DFT results

compound & space group & case & method & remark & result & measured \\
\hline
CsCrSnCl6 & P312 & - & r2SCAN+U+rVV10 & - & net spin moment 0.00 Bohr magnetons per atom & - \\
Sr$_{3}$B$_{2}$N$_{4}$ & Pm-3m & - & r²SCAN & - & average atomic basin volume of strontium from Bader analysis 18.0 Å^3; average atomic basin volume of boron from Bader analysis 3.8 Å^3; average atomic basin volume of nitrogen from Bader analysis 21.7 Å^3 & - \\
Ti$_{2}$MnCo$_{3}$ & Cmmm & - & r²SCAN & - & elastic stiffness constant C$_{11}$ 297 GPa; elastic stiffness constant C$_{12}$ 79.9 GPa; elastic stiffness constant C$_{13}$ 110 GPa; elastic stiffness constant C$_{22}$ 302 GPa; elastic stiffness constant C$_{23}$ 110 GPa; elastic stiffness constant C$_{33}$ 288 GPa & - \\
MgAg$_{6}$Ga$_{4}$ & P-6m2 & - & r²SCAN & - & unscreened Drude plasma energy 6.72 eV; smallest eigenvalue of the unscreened plasma frequency tensor 6.48 eV; lowest plasmon energy ħω_pl 11.07 eV; plasmonic figure of merit −ε′/ε″ at 633 nm 1.1; solar absorptance α$_{s}$ (opaque) 24 %; T$_{lum}$ (film thickness 10 nm) 27 % & - \\
Ba$_{2}$Au$_{4}$Ge$_{3}$Sb & P-4m2 & - & r²SCAN & - & interband contribution to ε$_{2}$ at 3 eV 12; interband contribution to ε$_{2}$ at 5 eV 7.6 & - \\
CaNb$_{2}$O$_{6}$ & Pbcn & - & r2SCAN+D3 & - & mean atomic volume 12.4 Å^3/atom & volume 12.41 Å³/atom (diffraction) \\
non-crystalline Ge–Se–S (28 at.% Ge, 39 at.% Se and 33 at.% S) & - & - & r2SCAN+rVV10 & a learned potential made the glass & density 3.434 g/cm^3; modulus of elasticity in tension 12.853 GPa; average CN 2.560; bond length averaged over all bonds 2.302 Å; energy of formation -0.199 eV atom⁻¹ & - \\
As$_{2}$S$_{3}$ & C2/m & - & r2SCAN+rVV10 & without LO-TO splitting & maximum zone-center phonon frequency (no LO-TO splitting) 355 1/cm & - \\
2L-GeBi$_{2}$Se$_{4}$ & - & - & r2SCAN+rVV10 & this method failed a lab check: work of separation & energy per unit area required to separate the layers 0.303 J/m2 & - \\
UOBr$_{3}$ & P4$_{2}$/mnm & - & r2SCAN+rVV10 & - & specific heat at constant volume at 298 K 0.237 kJ/(kg K) & - \\
ZrCuAl2 & P4/mmm & - & HISS & without LO-TO splitting & maximum zone-center phonon frequency (no LO-TO splitting) 353 1/cm & - \\
LaNiRhSnSb & P4/nmm & - & r²SCAN & - & mean atomic volume 21.0 Å^3/atom & - \\
Pt$_{2}$S$_{3}$ & R-3m & holes & HSE06+SOC & - & Seebeck coefficient at 600 K and a carrier concentration of 1e+18 cm⁻³ 10 μV K⁻¹; Seebeck coefficient at 600 K and a carrier concentration of 1e+19 cm⁻³ 10 μV K⁻¹; Seebeck coefficient at 600 K and a carrier concentration of 1e+20 cm⁻³ 10 μV K⁻¹ & - \\
La$_{2}$EuB$_{10}$O$_{19}$ & C2 & - & r²SCAN & - & Eu atomic magnetic moment μ(Eu) 6.68 μB & - \\
BaLa$_{12}$Mn$_{3}$Al$_{4}$S$_{28}$ (10-10) & P3 & - & r²SCAN & - & surface formation energy 0.66 J/m2 & - \\
Ca2Hf7O16 & R-3 & interstitial O & HSE06 & - & trap level E$_{t}$ − E$_{v}$ (2+/1+) 0.50 eV; trap depth E$_{c}$ − E$_{t}$ (2+/1+) 5.47 eV; trap level E$_{t}$ − E$_{v}$ (1+/0) 0.79 eV; trap depth E$_{c}$ − E$_{t}$ (1+/0) 5.19 eV; trap level E$_{t}$ − E$_{v}$ (0/2-) 1.82 eV; trap depth E$_{c}$ − E$_{t}$ (0/2-) 4.15 eV & - \\